First-principles data

## calcite-type InBO3
r2SCANh results
average volume per atom: 10 Å^3/atom
observed: volume 10.36 Å³/atom (296 K, diffraction)

## PtGaO4 (I41md), at 600 K
r2SCAN results
lattice contribution to the thermal conductivity along a within one grain of size 100 nm: 6.8 W m-1 K-1
κL along b in a single 100 nm grain: 6.8 W m-1 K-1
κL along c in a single 100 nm grain: 7.7 W m-1 K-1

## ScFeO3 (R-3c)
PBEsol results
near-Fermi-level density of states (DOS, window half-width ≈ 0.2 eV): 0.527 states/eV per atom
near-EF spin polarization: -99.10 %
maximum site-projected spin moment: 0.841 Bohr magnetons
observed: ScFeO3 (R3c): ordered moment 3.71 μB (for Fe, roughly, at 5 K)

## Pt5Al (P4/mmm)
HSE06 results
near-Fermi-level density of states (DOS, window half-width ≈ 0.2 eV): 0.762 states/eV per atom

## monoclinic KAgZrTe3 (P2_1/m, no. 11)
phonons at Γ and the response to a field (r2SCAN+rVV10) results
relative permittivity εr (static, AMSET input): 20.2
ħω_po: 20 meV

## rhombohedral Mg3TeO6 (R3, no. 146), Te self-interstitial
r2SCAN with HSE06 band edges results
remark: further charges may be stable
ZPL position for electron capture by a center of charge +4: 2.63 eV
relaxation energy for electron capture in charge state +4: 1.66 eV
classical barrier for nonradiative electron capture in the +4 charge state: 0.14 eV

## Lu2Ir3Si5 (Ibam)
r2SCAN results
reflection dip wavelength λ_dip: 510 nm
minimum reflectance of the dip: 36 %

## Ni3PdPt3 (R-3)
r2SCAN results
electric field gradient (EFG) Vzz at nickel nuclei: 2.05 ×10²¹ V/m²
magnitude of the Ni quadrupole coupling constant: 8.01 MHz
highest Ni NQR frequency: 4.13 MHz
electric field gradient (EFG) Vzz at palladium nuclei: 1.44 ×10²¹ V/m²
EFG asymmetry (Pd): 0.00

## Ge2Bi2Se5, free-standing 2D crystal, in-plane εxx = εyy = +1%
TPSS results
IP: 5.7 eV

## trigonal AgAuF6 (P312, no. 149)
r2SCAN results
Frohlich constant for electrons: 1.07
polaron binding energy for electrons: 18 meV
electron polaron effective mass: 1.6 mₑ
mean energy of the longitudinal polar phonons: 17 meV

## TiPdSi (Pnma), holes
r2SCAN with spin–orbit coupling results
remark: The undoped crystal's own electrons and holes change the coefficient by 10 μV/K or more up to 10²¹ per cm³ at 300 K, up to 10²¹ at 600 K and up to 10²¹ at 900 K, and the second set's often at heavier doping and lower temperature too. Those values hang on the overlap, and on giving electrons and holes the same relaxation time. HSE06 gives these bands no gap
300 K Seebeck coefficient when doped to 1e+18 carriers per cubic centimeter: 36 μV K⁻¹
300 K Seebeck coefficient when doped to 1e+19 carriers per cubic centimeter: 37 μV K⁻¹
300 K Seebeck coefficient when doped to 1e+20 carriers per cubic centimeter: 47 μV K⁻¹
300 K Seebeck coefficient when doped to 1e+21 carriers per cubic centimeter: 56 μV K⁻¹

## orthorhombic Cu2GeO3 (Imm2, no. 44)
r2SCAN results
electric field gradient (EFG) Vzz at copper nuclei: 9.36 ×10²¹ V/m²
EFG asymmetry (Cu): 0.04
magnitude of the Cu quadrupole coupling constant: 49.8 MHz
highest Cu NQR frequency: 24.9 MHz
electric field gradient (EFG) Vzz at germanium nuclei: 5.15 ×10²¹ V/m²
EFG asymmetry (Ge): 0.88

## orthorhombic Ca3In2As4 (Pnnm, no. 58), Mg atom occupying an In lattice site
HSE06 results
(0/−) acceptor level above the valence band: 0.01 eV
(0/−) acceptor level below the conduction band: 0.86 eV

## Ge (110) [Fd-3m] with a LiC (101) [Immm] overlayer
r2SCAN+rVV10 results
work of interfacial separation: 0.59 J m⁻²
shortest film–substrate distance: 1.99 Å
interface dipole potential step ΔV: -1.31 eV

## orthorhombic SrCaTi2O6 (010) (Pmc2_1, no. 26)
r2SCAN results
surface energy σ: 1.1 J m⁻²

## Ga5AlAs6 (P31m), neutral Ga vacancy (site 1 of 2), 36-atom cell, from the pure elements
LDA results
remark: doubtful: it includes the strain energy of another functional's geometry
E_form: 3.5 eV